Task: estimate the vdW-DF-cx result for rutile tin dioxide (space group P4$_{2}$/mnm).
Answer: longitudinal sound velocity 6.69 km s⁻¹, transverse sound velocity v$_{t}$ 3.57 km s⁻¹ and Debye temperature 501 K
As measured, it has a longitudinal speed of sound of 7.05 km/s, a transverse speed of sound of 3.4 km/s (cassiterite, mean value for mineral) and a Debye temperature of 554.8 K (rutile, 298 K, from elastic constants, Hill average of measured single-crystal constants).

Task: estimate the rev-vdW-DF2 result for tetragonal PdPb$_{2}$ (space group I4/mcm).
Answer: longitudinal sound velocity 2.82 km s⁻¹, transverse sound velocity v$_{t}$ 1.24 km s⁻¹ and Debye temperature 144 K
As measured, PdPb2 (I4/mcm) has a Debye temperature of 147 K (single crystal, calorimetric, normal-state low-temperature specific heat).

Task: estimate the vdW-DF-cx result for cubic yttrium hexaboride (YB$_{6}$) (space group Pm$\bar{3}$m).
Answer: longitudinal sound velocity 8.55 km s⁻¹, transverse sound velocity v$_{t}$ 4.46 km s⁻¹ and Debye temperature 615 K
Experiment gives it a Debye temperature of 706 K (CaB6-type cubic, single crystal, calorimetric, low-temperature specific heat).

Q: What does r²SCAN+rVV10 give for silicon boron oxynitride glass (B/(Si+B) = 0.47, N/(N+O) = 0.46) (remark: a learned potential made the glass)?
A: The longitudinal sound velocity is 7.17 km s⁻¹ and the transverse speed of sound is 4.16 km s⁻¹.

Q: What does RPBE give for alpha-Ti (space group P63/mmc)?
A: The longitudinal sound velocity is 6.18 km s⁻¹, the transverse sound velocity v$_{t}$ is 3.29 km s⁻¹ and the Debye temperature is 418 K.
Experimentally, it has a longitudinal speed of sound of 6130 m/s (293 K), a transverse speed of sound of 3.125 km/s (polycrystal, 295 K) and a Debye temperature of 430 K (approximate).

Q: What does AM05 give for half-Heusler niobium iron antimonide?
A: The longitudinal sound velocity is 5.85 km s⁻¹, the transverse sound velocity v$_{t}$ is 3.16 km s⁻¹ and the Debye temperature is 407 K.
Experiment gives it a Debye temperature of 375 K (polycrystal, calorimetric, C/T vs T² fit below 11 K).

Q: What does r²SCAN+rVV10 give for amorphous Si68Al26B6 oxynitride with 45% N (remark: a learned potential made the glass)?
A: The longitudinal sound velocity is 8.22 km s⁻¹ and the transverse speed of sound is 4.68 km s⁻¹.

Q: What does r²SCAN+rVV10 give for B$_{0.63}$Si$_{0.2}$Ba$_{0.17}$O$_{1.52}$ glass (remark: a learned potential made the glass)?
A: The longitudinal sound velocity is 4.15 km s⁻¹ and the transverse speed of sound is 2.21 km s⁻¹.